Computed values

## Pt(111) on BeO(10−10) (wurtzite structure)
r2SCAN+rVV10 results
remark: this method failed a lab check: a work of adhesion's change between two substrates
work of separation: 0.87 J/m²
work of adhesion (at most twice the metal's surface energy): 0.87 J/m²
contact angle: 126 degrees

## C4H8CdCl2N8 (P21/c)
r2SCAN+rVV10 shifted to the HSE06 gap results
refractive index at long wavelengths: 1.76
electronic permittivity: 3.10
refractive index at 589 nm: 1.79
birefringence at long wavelengths: 0.380
birefringence at 589 nm: 0.414
Abbe number: 33

## rutile ZnF2
vdW-DF2 results
isotropic shear modulus: 31.5 GPa
isotropic Young's modulus: 85.2 GPa
isotropic Poisson's ratio: 0.350
elastic constant C11: 109 GPa
elastic constant C12: 82.6 GPa
elastic constant C13: 78.7 GPa
lab value: shear modulus = 39.4 GPa, Poisson's ratio = 0.341 (rutile, 298 K, Hill average of single-crystal constants, ultrasonic pulse), C11 = 125.5 GPa, C12 = 91.8 GPa, C13 = 83 GPa

## orthorhombic Zn3SSe2 (Cmc21, No. 36)
DFT (PBEsol) results
remark: without LO-TO splitting
highest zone-center phonon frequency: 313 cm⁻¹

## P63/mmc Ho(10-10) on Pnma Ba3GeO(010)
r2SCAN+rVV10 results
shortest distance across: 2.11 Å
interface dipole: 1.73 eV

## LiAgAl2S4 (I-4)
HSEsol results
lowest optical phonon at the zone centre (negative if imaginary): 70.26 cm⁻¹

## hexagonal Co3InSn2 (P6/mmm, No. 191)
r2SCAN meta-GGA results
volume: 17 Å³ per atom

## monoclinic Tl3Er2TmS6 (C2/m, No. 12)
r2SCAN+rVV10 results
remark: 4f levels left out
energy above hull: 0.0 meV/atom
density: 7.23 g/cm³
formation energy with spin-orbit coupling: -1.705 eV/atom